Computed values

PBEsol+U run on Ru2O3F3 in R-3 (remark: without LO-TO splitting) finished: highest zone-center phonon frequency = 850 cm⁻¹
non-SCC DFTB (tight binding) run on alpha-quartz SiO2 in P3221, shear strain of +2.25% between the [1-100] and [0001] directions (remark: without LO-TO splitting) finished: highest zone-center phonon frequency = 1188 cm⁻¹ [lab value: unstrained SiO2 (P3221): highest zone-centre phonon 1157 cm⁻¹ (1.5 K, infrared reflectivity fit)]
MACE-MPA-0 (machine-learned potential) run on Zr2OS in P63/mmc (remark: without LO-TO splitting) finished: highest zone-center phonon frequency = 340 cm⁻¹
r2SCAN run on Zn2Be2Se3Te in R3m (remark: without LO-TO splitting) finished: highest zone-center phonon frequency = 545 cm⁻¹
PET-OMat-S (machine-learned potential) run on Bi2Mn in Pnnm, at the lattice parameters of MnSb2 (remark: without LO-TO splitting) finished: highest zone-center phonon frequency = 301 cm⁻¹
PET-MAD-S 1.6 (machine-learned potential) run on Lu3O4At in P4/mmm (remark: without LO-TO splitting) finished: highest zone-center phonon frequency = 550 cm⁻¹
Stillinger-Weber (force field) run on ordered Zn0.25Cd0.75Te in R3m (remark: without LO-TO splitting) finished: highest zone-center phonon frequency = 261 cm⁻¹
PET-OMat-S (machine-learned potential) run on Pb3Sn2Se2Te3 in R-3m (remark: without LO-TO splitting) finished: highest zone-center phonon frequency = 141 cm⁻¹
PBEsol run on CoLuPO in P4/nmm, (001) biaxial strain, ε = -0.75% (remark: without LO-TO splitting) finished: highest zone-center phonon frequency = 578 cm⁻¹
SevenNet-l3i5 (machine-learned potential) run on Rb2GeF2Cl4 in I4/mmm (remark: without LO-TO splitting) finished: highest zone-center phonon frequency = 537 cm⁻¹
Stillinger-Weber (force field) run on Zn2HgSe3 in Imm2 (remark: without LO-TO splitting) finished: highest zone-center phonon frequency = 324 cm⁻¹
PET-OMAD-S (machine-learned potential) run on B2 CsI, under 1 GPa (remark: without LO-TO splitting) finished: highest zone-center phonon frequency = 67 cm⁻¹ [lab value: CsI (Pm-3m) at ambient pressure: highest zone-centre phonon 63.71 cm⁻¹ (measured phonon dispersion)]
r2SCAN run on Zn3PdRh2 in P4/mmm, (100) biaxial strain, ε = +1% (remark: without LO-TO splitting) finished: highest zone-center phonon frequency = 223 cm⁻¹
MACE-MPA-0 (machine-learned potential) run on InTi3 in I4/mmm, [001] axis strained uniaxially by +2% (remark: without LO-TO splitting) finished: highest zone-center phonon frequency = 197 cm⁻¹
HSE06+D3(BJ) run on OsOI2 in Immm (remark: without LO-TO splitting) finished: highest zone-center phonon frequency = 828 cm⁻¹
PET-OMAD-S (machine-learned potential) run on MgGeN2 in P3m1 (remark: without LO-TO splitting) finished: highest zone-center phonon frequency = 816 cm⁻¹
r2SCAN run on Al3As2Sb in I-4m2, (110) biaxial strain, ε = +2.25% (remark: without LO-TO splitting) finished: highest zone-center phonon frequency = 368 cm⁻¹
r2SCAN run on CsHgNO3Cl2 in P63/mmc (remark: without LO-TO splitting) finished: highest zone-center phonon frequency = 1350 cm⁻¹
r2SCAN run on ZnTi4 in I4/mmm, (100) biaxial strain, ε = +1.2% (remark: without LO-TO splitting) finished: highest zone-center phonon frequency = 241 cm⁻¹
MACE-MPA-0 (machine-learned potential) run on AgAuK2O4 in Amm2 (remark: without LO-TO splitting) finished: highest zone-center phonon frequency = 557 cm⁻¹
PET-MAD-S 1.6 (machine-learned potential) run on Bi2La2Cs2S in I4/mmm (remark: without LO-TO splitting) finished: highest zone-center phonon frequency = 266 cm⁻¹
PBEsol run on BaAu2GaGe in I-4m2 (remark: without LO-TO splitting) finished: highest zone-center phonon frequency = 174 cm⁻¹
r2SCAN run on AlGaCu2O4 in P-3m1, under 12 GPa (remark: without LO-TO splitting) finished: highest zone-center phonon frequency = 853 cm⁻¹
PET-MAD-S 1.6 (machine-learned potential) run on ordered LiBr0.2I0.8 in I4/mmm (remark: without LO-TO splitting) finished: highest zone-center phonon frequency = 314 cm⁻¹